Computed values

* KAu₃S₂ (space group R3̄m): r2SCAN+rVV10 mass density 6.51 g/cm³, energy relative to competing phases 80 meV/atom, cohesive energy Ec 3.47 eV atom⁻¹
* PbMgAu₂S₄ (space group I4̄): r2SCAN+rVV10 enthalpy of formation -0.35 eV atom⁻¹
* A15 V₃Au: PBEsol volume 13.9 Å³/atom [observed: V3Au (Pm-3m): volume 15.57 Å³/atom (diffraction)]
* NiHg (space group Pm-3m): r²SCAN mass density 14.31 g/cm³, energy relative to competing phases 234 meV/atom, cohesive energy Ec 2.33 eV atom⁻¹, electronic density of states at the Fermi level N(EF) 0.58 per eV per atom [observed: NiHg (AuCu (L1_0) type, P4/mmm): density 15.4 g/cm³ (X-ray density, X-ray diffraction)]
* CdSnO₂ (space group P4/nmm), at 1.5 GPa: r2SCAN+D3(BJ) volume change -3.368 %
* zirconium nickel tin half-Heusler: r²SCAN computed band-gap energy 0.61 eV [observed: band gap 0.66 eV (half-Heusler, single crystal, ARPES)]
* Cs3Mg2Cl7 (space group I4/mmm): r2SCAN+rVV10 enthalpy of formation -2.35 eV atom⁻¹
* PdAgCuIn (space group P3m1), (11-20) surface, 4.6 Å film: PBE (remark: doubtful) mean density of states in a window of roughly ±0.2 eV centred on EF 0.605 states/eV per atom